Simulation summary

r2SCAN meta-GGA run on hexagonal Y3Ni11Ge4 (P6_3/mmc) finished: g(E_F) = 0.83 per eV per atom
MACE-MPA-0 (machine-learned potential) run on cubic MgAlBr6 (Fm-3m) finished: longitudinal wave speed c_L in a polycrystal = 3.072 km s⁻¹, transverse sound velocity v_t of the polycrystalline aggregate = 1.090 km s⁻¹, θ_D from the mean sound velocity = 113.3 K
r2SCAN meta-GGA run on tetragonal DyCr2Si2 (I4/mmm), (001) surface, Dy-terminated, with Si beneath and, on the other side, Si-terminated, with 2 Cr beneath finished: surface energy averaged over both terminations = 2.12 J m⁻², mean tensile surface stress averaged over in-plane directions = -0.5 N/m
PBEsol+DMFT at 600 K with a fixed double counting run on cubic Mn4C (Pm-3m) finished: DMFT magnetic-ion character of the band-edge states (lesser of the two edge values, 0 if there is no gap or a broad band defines it) = 0.00 %
r2SCAN+U run on K2Cu3P4O12F4 (P21/c) finished: volume per atom = 13 Å³/atom; vs measured: volume = 12.69 Å³/atom (120 K, diffraction)
r2SCAN meta-GGA run on tetragonal MgPd3Al2 (P4/mmm) finished: stiffness coefficient c11 = 181 GPa, stiffness coefficient c12 = 122 GPa, stiffness coefficient c13 = 108 GPa, stiffness coefficient c33 = 167 GPa, stiffness coefficient c44 = 78.0 GPa, stiffness coefficient c66 = 74.6 GPa
r2SCAN meta-GGA run on In4SbPBi2 (I-4), +2% biaxial strain in the (001) plane finished: lowest q = 0 optical phonon frequency ν_opt (minus sign if imaginary) = 34.50 1/cm
r2SCAN+rVV10 run on rhombohedral ordered In0.5Al0.5Sb (R3m), (11-20) surface, InAlSb2-terminated, with InAlSb2 beneath, from the bulk band edges finished: surface IP = 4.8 eV
r2SCAN meta-GGA run on monoclinic Nd3Si2S8I (C2/c), 300 K finished: Λ_median of heat-carrying phonons = 22 nm, median velocity of the phonons responsible for heat conduction = 2.2 km s⁻¹, median heat-carrier lifetime = 8.8 ps
r2SCAN meta-GGA run on HfTa2Sb (Cmcm), 121Sb Mössbauer spectrum finished: Sb isomer shift relative to InSb = 2.57 mm/s, Sb Mössbauer quadrupole coupling constant e²qQ = -1.27 mm/s, main component V_zz of the EFG tensor at Sb = 2.90 ×10²¹ V/m², (V_xx − V_yy)/V_zz at the Sb site = 0.24
r2SCAN+rVV10 run on monoclinic BiSe2 (C2/m) finished: m_e* (8° from [10−1]) = 0.13 m_0, m_e* (3° from [101]) = 0.34 m_0, electron m* (∥ b) = 0.74 m_0
r2SCAN meta-GGA run on rhombohedral SnAs3 (R-3m) finished: real part of the dielectric constant at a wavelength of 633 nm = 11, imaginary part of the dielectric function at 633 nm = 18